formula; symmetry; system; observed; method; remark; result
BaFe2(PO4)2; P2_1/c, No. 14; -; -; r2SCAN+U; -; B_0 76 GPa
Ba5Sm8Mn4O21; I4/m, No. 87; -; -; r2SCAN+U; -; ΔE_f -3.2 eV/atom
TaPd6Sb; P4/mmm; -; -; r2SCAN; -; volume 16 Å³/atom
Li3TeI; P2_1/m, No. 11; -; -; r2SCAN+rVV10; -; "calculated minimum vertical gap between the valence and conduction bands 3.25 eV; calculated band gap including spin-orbit coupling 3.01 eV"
Pt3Ni7(100) slab; C2/m, No. 12; 12.8 Å film; -; r2SCAN; -; work function 4.6 eV
YAgSe2; P-42_1m, No. 113; -; -; PBEsol; -; "directionally averaged hole effective mass (harmonic mean) 0.495 m_0; isotropic shear modulus μ (Hill approximation) 28.51 GPa; E_Hill 73.47 GPa; C11 92.41 GPa; C12 43.04 GPa; C13 43.91 GPa"
Ba2SrTeO6; R-3, No. 148; -; -; r2SCAN with HSE06 band edges; only lower bounds; "Fermi-level limit for hole doping measured upward from the top of the valence band 1.04 eV; n-type doping limit (E_CBM − E_F) 1.45 eV"
GePbC; I-4m2, No. 119; -; -; r2SCAN; -; volume 20 Å³/atom
Sc2Ni3PtGa2; P3m1, No. 156; -; -; r2SCAN; -; "imaginary dielectric function ε_2 (interband only) at 0.5 eV 85; imaginary dielectric function ε_2 (interband only) at 0.75 eV 36; imaginary dielectric function ε_2 (interband only) at 1 eV 22; imaginary dielectric function ε_2 (interband only) at 1.25 eV 22; imaginary dielectric function ε_2 (interband only) at 1.5 eV 22; imaginary dielectric function ε_2 (interband only) at 2 eV 14"
La3Ta2N5Se2; I4/mmm, No. 139; -; -; r2SCAN + spin-orbit coupling; The undoped crystal's own electrons and holes change the coefficient by 10 μV/K or more up to 10¹⁹ per cm³ at 600 K and up to 10²⁰ at 900 K, and the second set's often at heavier doping and lower temperature too. Those values, of which some even have their sign reversed, hang on the gap, and on giving electrons and holes the same relaxation time. r2SCAN usually makes a gap too narrow. HSE06 gives these bands a gap of 0.72 eV; "ratio of electrical conductivity to relaxation time at 300 K without doping 0.0037 ×10¹⁸ per Ω m s; ratio of electrical conductivity to relaxation time at 600 K without doping 0.21 ×10¹⁸ per Ω m s; ratio of electrical conductivity to relaxation time at 900 K without doping 0.99 ×10¹⁸ per Ω m s"
Cr2AlB6; P6/mmm, No. 191; -; -; r2SCAN; -; "plasma energy ħω_p 3.32 eV; root-mean-square Fermi velocity 4.24 ×10⁵ m/s; ρλ 20.4 ×10⁻¹⁶ Ω m²; minimum plasma frequency 2.93 eV; largest principal plasma frequency 3.49 eV; ρ_0λ along the best axis 19.7 ×10⁻¹⁶ Ω m²"
Fr2GeTe3O12; R-3m, No. 166; -; -; r2SCAN; -; "nearest-neighbour Te–O distance 1.88 Å; nearest-neighbour Ge–O distance 1.90 Å; nearest-neighbour Fr–O distance 3.08 Å"
chrysene (C18H12); -; at 2 GPa; C18H12 (C2/c) at ambient pressure: volume = 9.49 Å³/atom (125 K, diffraction); PET-OMAD-S+D3(BJ) (machine-learned potential); -; volume 8 Å³/atom
Sc4FeCo3(100) slab; I4/mmm, No. 139; 8.7 Å film; -; r2SCAN+rVV10; -; "electronic DOS in a window of about ±0.2 eV centered on the Fermi energy 0.685 states/eV per atom; maximum spin magnetic moment on a single atom 2.622 μ_B"
MgPdPtCu; Pmmm, No. 47; -; -; r2SCAN; -; "single-crystal elastic constant C11 161 GPa; single-crystal elastic constant C12 146 GPa; single-crystal elastic constant C13 145 GPa; single-crystal elastic constant C22 217 GPa; single-crystal elastic constant C23 104 GPa; single-crystal elastic constant C33 219 GPa"
copper/zinc telluride (110) stack; -; -; -; r2SCAN with HSE06 band edges; "this method failed a lab check: a barrier's change between two contacts on one III–V crystal; this method failed a lab check: a barrier's change between two nitrides or other such compounds on Si or Ge"; "electron Schottky barrier 1.06 eV; hole Schottky barrier 0.902 eV"